Simulation summary

formula, symmetry, case, theory, result, experiment
InAuNiSn intermetallic, #156, under biaxial strain of +0.75% in the (11-20) plane, HSEsol+SOC, DOS near EF (about ±0.2 eV) 0.385 states/eV per atom; average Fermi velocity 9.792 10⁵ m/s; avg. in-plane stress (+ = tension) 1.056 GPa, -
ilmenite NaBiO3, R-3, -, r2SCAN+rVV10, computed bandgap energy 1.71 eV, band gap = 2.6 eV